Compound; Symmetry; System; Method; Remark; Result; measured
C11H9N3; P-1, No. 2; -; r²SCAN+rVV10; -; "average Bader volume of C 9.5 Å^3; average Bader volume of H 6.1 Å^3; average Bader volume of N 18.9 Å^3"; -
CsCaCO3F; P-6m2; -; LDA; -; "relative permittivity ε_r (electronic contribution, averaged over directions) 2.686; long-wavelength index of refraction (isotropic average) 1.639; optical birefringence (extraordinary minus ordinary) -0.120"; -
AlB2-type TaB2; -; -2% uniaxial strain along [11-20]; rMS-RPBEl; -; mean atomic volume 9 A^3/atom; unstrained TaB2 (P6/mmm): volume = 8.90 Å³/atom (diffraction)
La2PdN2; I4/mmm; -; r2SCAN; -; "hull distance 0.0 meV/atom; cohesive energy E_c 5.66 eV atom⁻¹; ρ_calc 7.65 g/cc"; -
Ni4Pt; I4/m, No. 87; -; r²SCAN + spin-orbit coupling; -; "magnetocrystalline anisotropy coefficient -4.30 MJ/m³; E_MCA -0.39 meV per magnetic atom; spin magnetisation 0.70 T"; -
cubic ZrRh3(100)/orthorhombic Sr2Si(001) interface; -; -; r²SCAN+rVV10; -; "shortest interatomic distance across the interface 2.29 angstrom; interface dipole Δ 2.48 eV"; -
a-Hf21.1La10.5Si3.5O64.9; -; -; r²SCAN+rVV10; a learned potential made the glass; "mean Born charge of Hf 4.85 e; mean Born charge of La 4.21 e; mean Born charge of O -2.43 e; mean Born charge of Si 3.36 e"; -
Cr3Sn2Se6; C2/m, No. 12; recoil-free γ-ray resonance absorption by tin-119; r2SCAN; -; "Sn IS vs. CaSnO3 or SnO2 3.68 mm/s; quadrupolar splitting for Sn 0.28 mm/s; principal component of the electric field gradient at the tin site -3.37 ×10²¹ V/m²; tin electric field gradient (EFG) asymmetry parameter 0.29"; -
Zr2SSeTe2; P3m1, No. 156; on the lattice of Mo2SSeTe2; r²SCAN+D3(BJ); -; lowest zone-center optical phonon frequency (negative if imaginary) 32.18 1/cm; -
K3WO(SH)S3; Pmn2_1, No. 31; -; r²SCAN and r²SCAN+rVV10; -; "highest linear electro-optical (Pockels) coefficient 1.75 pm/V; largest EO figure of merit n³r 11.4 pm/V; largest n³r divided by the dielectric constant along the field 1.97 pm/V"; -
Cs3PdCl5; P4/mbm, No. 127; -; r²SCAN+rVV10 shifted to the HSE06 gap; -; "long-wavelength refractive index 1.72; ε_∞ 2.96; real refractive index (589 nm) 1.76; long-wavelength Δn 0.055; optical birefringence at 589 nm 0.064; V-number 27"; -
TiNb2O6; P42/mnm; -; r²SCAN+U+rVV10; -; magnetization M 0.2 Bohr magnetons per atom; -
LaRu2Ga3; Cmcm; -; r2SCAN; -; "R at λ = 450 nm 43 %; R at λ = 550 nm 48 %; R at λ = 633 nm 56 %; R at λ = 650 nm 57 %"; -
Mg2Pt9Cu; P4/mmm, No. 123; -; r2SCAN; -; "principal component of the electric field gradient at the magnesium site -0.04 ×10²¹ V/m²; magnesium electric field gradient (EFG) asymmetry parameter 0.00; unsigned quadrupole coupling constant (QCC) of Mg 0.214 MHz; highest pure quadrupole resonance frequency of magnesium 0.064 MHz; principal component of the electric field gradient at the copper site -0.16 ×10²¹ V/m²; copper electric field gradient (EFG) asymmetry parameter 0.00"; -
Ta8MoGa2Sn (201) surface; C2/c, No. 15; -; r2SCAN; -; E_surf 2.4 J m⁻²; -
hexagonal WN(0001)/α-SeO2(100) interface; -; -; r²SCAN+rVV10; this method failed a lab check: work of separation; work of separation (WoS) 4.51 J m⁻²; -